Simulation summary

Be2 Lu1 Rh3 (P6/mmm) | r²SCAN | energy of formation: -0.69 eV per atom
ordered NbAs1.5P0.5 (Cm) | LDA (remark: doubtful: it includes the strain energy of another functional's geometry) | energy of mixing from NbAs2 and NbP2 in the C2/m structure: 6.471 meV/atom
LaRu2Si2 (I4/mmm) | PET-OMAD-S (machine-learned potential) | volume: 17.4 Å³ per atom
Ba2 O9 Sr1 Ti3 (P4mm), Ga_Ti (site 3 of 3), 1 in 6 | AM05 (remark: doubtful) | net spin moment of the cell: 0.012 μB | largest spin moment on one atom: 0.001 μB
P1 Pt2 Si1 Sr2 (P-6m2), wavelength: 633, thickness: 10 | r2SCAN, from the optical spectrum | plasma energy of the free electrons: 5.34 eV
Al3 Au1 La1 (I4mm), (100) surface | PBE | work function: 4.00 eV
Cr1 I1 Mn1 Se1 Te1 (Pnma) | r2SCAN+rVV10 | energy of formation: -0.68 eV per atom
Na3LiTi2O6 (C2/c) | r²SCAN | electronic permittivity by r2SCAN: 3.99
NbTeBr3 (P2/c), start: r²SCAN | G0W0@r2SCAN | least direct gap by G0W0 from r2SCAN: 1.75 eV | excess of the least direct gap over the band gap by G0W0 from r2SCAN: 0.05 eV
Cr1 Li1 Se3 V1 (R-3) | r2SCAN+rVV10 | density: 5.36 g/cm³ | energy above competing phases: 15 meV/atom | cohesive energy: 4.15 eV/atom
Cs2AgBiCl6 double perovskite (Fm-3m) | PBEsol | volume: 30.4 Å³ per atom [lab value: volume = 31.43 Å³/atom (293 K, diffraction)]
ordered Sc0.5In0.5N (P4/mmm), +1.12% shear strain between [100] and [001] | WC | theoretical smallest direct gap: 0.776 eV
Ag1 Ni2 Sn1 (Fm-3m) | SCAN | energy of formation: 0.00 eV per atom
Ac1 Cs1 Hg1 Te3 (Cmcm) | r²SCAN | net moment: 0.00 μB per atom
NaTaS3 (Pnma) | r2SCAN, averaged at 300 K | mean hole mass: 0.47 mₑ
Li8MnO6 (R-3) | r²SCAN | energy of formation: -2.06 eV per atom
cubic Laves phase LuAl2 (Fd-3m) | PET-OMAD-S (machine-learned potential) | longitudinal speed of sound in a polycrystal: 4.908 km/s | transverse speed of sound in a polycrystal: 2.931 km/s | elastic Debye temperature: 363.1 K [lab value: Debye temperature = 269 K (MgCu2 type, from Bloch-Grüneisen fit to resistivity, Bloch-Grüneisen resistivity fit)]
H1 Hf2 N1 (P3m1) | isotropic Eliashberg theory in PBEsol | superconducting temperature by isotropic Eliashberg theory: 0.0 K
WRh (Pmma) | r²SCAN | energy of formation: -0.14 eV per atom
K1 Mn1 S2 (C2/c), (001) surface, 7.3 Å film | RPBE+U (remark: doubtful: it includes the strain energy of another functional's geometry) | surface energy: 0.14 J/m²
Ca1 F2 (Pmc2_1), +2.25% shear strain between [100] and [010] | PBE | static permittivity: 9.2 [lab value: unstrained Ca1 F2 (fluorite, Fm-3m): static permittivity = 6.79 (at radio frequency)]
ordered Ta0.5Nb0.5Ru3 (P4/mmm), Vac_Ru^{×} (next to 4 Nb and 8 Ru), 32-atom cell, from the pure elements | SevenNet-0 (machine-learned potential) | defect formation energy: 2.03 eV
Al5 C3 N1 (P6_3mc) | PBE | energy of formation: -0.33 eV per atom
Al2 N1 P1 (C222), S_P, under +0.8% of biaxial strain in the (110) plane (on the ordered crystal's own axes), 1 in 8 | PBE | lattice constant a: 4.900 Å | lattice constant b: 4.993 Å | lattice constant c: 4.954 Å | mean distance from the doped site to its 4 nearest neighbours: 2.355 Å | change in volume per atom: -0.351 %
Au1 Si1 Th1 (P-6m2) | PBEsol | resistivity at 300 K of a square wire 8 nm wide: 91.2 μΩ cm
ordered AlAs0.5P0.5 (R-3m) | PBE | volume: 17.5 Å³ per atom
ordered Al0.5In0.25Ga0.25Te0.25Se0.75 (Cm), sheet, 2 layers | MACE-MPA-0+D3(BJ) (machine-learned potential) | cleavage energy: 0.25 J/m²
Ge2 Np1 (C2/c) | r²SCAN | net moment: 0.00 μB per atom
Co1 Ru1 Si2 (P4/mmm) | PBEsol | elastic constant C13: 165.4 GPa | elastic constant C33: 441.5 GPa | elastic constant C44: 76.99 GPa | Drude plasma energy (mean over directions): 4.511 eV | Drude plasma energy (in the basal plane): 4.935 eV | Drude plasma energy (along c): 3.515 eV
ordered Cd0.75Mg0.25S (P-4m2) | PBEsol (remark: without LO-TO splitting) | top optical phonon: 354 cm⁻¹
Na2(BF4)(BH4) (P1) | r²SCAN | net moment: 0.00 μB per atom
Al2 Ga3 In1 N6 (P3m1), -1% biaxial strain in the (11-20) plane | HSE06@PBE | theoretical smallest direct gap: 2.241 eV